Compound & Symmetry & Case & Method & Remark & Result & expt. \\
\hline
GaSn4Te5 & #71 & - & r2SCAN+rVV10 & - & interband ε2 (3 eV) 17; interband ε2 (5 eV) 2.5 & - \\
MgTeO4 & #13 & Sb dopant on a Te site (Sb_{Te}) & r2SCAN with HSE06 band edges & further charges may be stable & unpaired electrons (charge 0) 1; unpaired electrons (charge -1) 0.00 & - \\
amorphous Al70Zr24Si6 oxynitride with 50% N & - & - & r2SCAN+rVV10 & a learned potential made the glass & harmonic heat capacity (100 K) 0.185 J/(g K); harmonic heat capacity (150 K) 0.320 J/(g K); harmonic heat capacity (200 K) 0.439 J/(g K); harmonic heat capacity (250 K) 0.537 J/(g K); harmonic heat capacity (300 K) 0.614 J/(g K); harmonic heat capacity (400 K) 0.718 J/(g K) & - \\
Zr3NbC (110) surface & #12 & - & r2SCAN & - & surface energy 2.1 J/m² & - \\
BaPt2Zn9 & #141 & - & r2SCAN & - & interband ε2 (0.5 eV) 117; interband ε2 (0.75 eV) 75; interband ε2 (1 eV) 48; interband ε2 (1.25 eV) 29; interband ε2 (1.5 eV) 27; interband ε2 (2 eV) 19 & - \\
Sr6ZrO8 & #225 & - & r2SCAN & - & specific heat at 300 K 0.441 J/(g K) & - \\
KLiNpTe3 & #11 & - & r2SCAN+rVV10 & - & quadrupole coupling size (Li) 0.028 MHz; highest NQR line (Li) 0.016 MHz & - \\
vanadium phosphide & #109 & using the WP cell parameters & HSE06 & without LO-TO splitting & top optical phonon 372 cm⁻¹ & - \\
cesium hexachlorohafnate & #225 & - & PBEsol & - & calculated smallest direct gap 4.145 eV & optical gap 5.6 eV (powder, photoluminescence excitation maximum of the intrinsic 375 nm emission) \\
Sr3GdSb3 & #9 & - & r2SCAN+rVV10 & - & mean electron mass 1.30 electron masses & - \\
InAlSb2 & #160 & - & r2SCAN+SOC & The undoped crystal's own electrons and holes change the coefficient by 10 μV/K or more up to 10¹⁸ per cm³ at 900 K, and the second set's often at heavier doping and lower temperature too. Those values hang on the gap, and on giving electrons and holes the same relaxation time. r2SCAN usually makes a gap too narrow. HSE06 gives these bands a gap of 0.91 eV & undoped Seebeck coefficient (a, 600 K) -152 μV/K; undoped Seebeck coefficient (a, 900 K) -148 μV/K; undoped Seebeck coefficient (c, 600 K) -531 μV/K; undoped Seebeck coefficient (c, 900 K) -344 μV/K & - \\
HfZrTi2S4Se4 & #12 & - & r2SCAN+D3(BJ) & - & volume 22 Å³ per atom & - \\
RbLi4Cu3Cl12 & Im-3 & - & r2SCAN & - & magnetisation 0.057 T; spin polarisation at Fermi level 100 % & - \\
TiNi4Ga & #65 & - & r2SCAN & - & density 7.861 g/cm³; mean distance to the nearest neighbour 2.390 Å; lattice constant a 4.676 Å; lattice constant b 7.965 Å; lattice constant c 3.997 Å; mean distance from the Ti site to its 18 nearest neighbours 2.933 Å & - \\
C4H5FO2 & #14 & - & r2SCAN+rVV10 & - & energy above hull 218 meV/atom; cohesive energy 4.71 eV/atom; density 1.57 g/cm³ & - \\
TaI2Cl3 & #2 & O dopant on a Cl site (O_{Cl}), on the 2i (0.1, 0.78, 0.61) site & r2SCAN+rVV10 with HSE06 band edges & - & zero phonon line (electron capture at charge 0) 1.31 eV; relaxation energy (electron capture at charge 0) 0.61 eV; mean phonon energy (electron capture at charge 0) 19 meV; lower bound on the Huang Rhys factor (electron capture at charge 0) 32.3; classical barrier to nonradiative capture (electron capture at charge 0) 0.20 eV; emission peak if radiative (electron capture at charge 0) 0.70 eV & - \\
ZrSnGe & #63 & - & r2SCAN & - & wavelength (dip in reflectance) 700 nm; reflectance (dip in reflectance) 54 % & - \\
CsCo2InCl8 & #148 & - & r2SCAN+U+rVV10 & - & distance to the next valence band of its spin 0.00 eV & - \\
Y3Cu3Sb4 & #220 & O dopant on a Sb site (O_{Sb}) & r2SCAN with HSE06 band edges & - & transition level above valence band (+1/0) 0.31 eV; transition level below conduction band (+1/0) 0.32 eV; transition level above valence band (0/-1) 0.51 eV; transition level below conduction band (0/-1) 0.12 eV & - \\
GaCrMoO6 & #102 & temperature: 600 K & r2SCAN+U & - & lattice thermal conductivity (a) 4.6 W/(m K); lattice thermal conductivity (b) 4.6 W/(m K); lattice thermal conductivity (c) 4.1 W/(m K) & - \\
KSn2Cl5 & #140 & conduction-band electrons & r2SCAN+SOC & - & Seebeck coefficient at 300 K (doping 1e+18 per cm³) -512 μV/K; Seebeck coefficient at 300 K (doping 1e+19 per cm³) -314 μV/K; Seebeck coefficient at 300 K (doping 1e+20 per cm³) -126 μV/K; Seebeck coefficient at 300 K (doping 1e+21 per cm³) -61 μV/K & - \\
CoPt5 & #189 & - & SevenNet-0 (machine-learned potential) & - & lowest optical phonon at the zone centre (negative if imaginary) 57.16 cm⁻¹ & - \\
SrAu10Bi & Pmmm & - & r2SCAN & - & absorption of a small sphere in water (400 to 700 nm) 22 μm²/μm³; absorption of a small sphere in water (700 to 1350 nm) 4.4 μm²/μm³ & - \\
HfZrS2Se2 & #11 & 2D slab, 4-layer-thick film & r2SCAN+D3(BJ)-ATM & - & cleavage energy 0.3 J/m² & - \\